Computed values

HfMnCo2Ir2Al2 in P-4m2 by r²SCAN -> bulk modulus 201 GPa
Ti2ClF7 in C2/c by r²SCAN -> bulk modulus 22 GPa
CoAl2BO6 in Pnma by r2SCAN+U -> bulk modulus 218 GPa
Sc4GeSiC in Cmcm by r²SCAN -> bulk modulus 98 GPa
Ba3AgAu2 in Cmmm by r²SCAN -> bulk modulus 33 GPa
fluorite-type CoSi2 in Fm-3m by GGA-PBEsol -> bulk modulus 196 GPa; vs expt.: CoSi2 (Fm-3m): bulk modulus 158 GPa (298 K, 660 A film on Si(100), from fitted C11 and C12, Brillouin scattering)
YMg2Cu2 in I4/mmm by r²SCAN -> bulk modulus 67 GPa
Ti4AlSiN2 in Pmma by r²SCAN -> bulk modulus 181 GPa
Rb2PbHfSe4 in P2/m, on the lattice of K2PbHfSe4 by r²SCAN -> bulk modulus 49 GPa
beta-Pd2As by r²SCAN -> bulk modulus 153 GPa
Ta2VCo2Ni in C2/m by PET-OMat-S (machine-learned potential) -> bulk modulus 214 GPa
Li2Be2PSb in P4mm by GGA-PBEsol -> bulk modulus 53 GPa
Na3LiBe2S4 in Cm by GGA-PBEsol -> bulk modulus 41 GPa
AlInSe3 in R3m by rev-vdW-DF2 -> bulk modulus 35 GPa
UTaC2 in R-3m by r²SCAN -> bulk modulus 224 GPa
skutterudite PrRu4P12 by rVV10 -> bulk modulus 149 GPa; vs expt.: bulk modulus 207 GPa (filled skutterudite)
Y4SiS3 in I4/mmm by r²SCAN -> bulk modulus 89 GPa
MgPdTe in F-43m by r²SCAN -> bulk modulus 83 GPa
Ti4CN3 in P2/c by r²SCAN -> bulk modulus 286 GPa
RuMo2Se4 in P-1 by r²SCAN -> bulk modulus 48 GPa
ScAuO3 in Cmmm by MACE-MPA-0 (machine-learned potential) -> bulk modulus 122 GPa
SnS2 in Fd-3m by r²SCAN -> bulk modulus 45 GPa; vs expt.: SnS2 (berndtite, P-3m1): bulk modulus 29 GPa (single crystal, linear P-V fit to 5 GPa, static compression)
chalcopyrite-type ZnSiP2 by PET-OMAD, Reuss's bound at 300 K, on a structure that the potential relaxed and DFT didn't -> bulk modulus 87 GPa; vs expt.: bulk modulus 97.5 GPa (powder)
InAl2C in P6_3/mmc by r²SCAN -> bulk modulus 108 GPa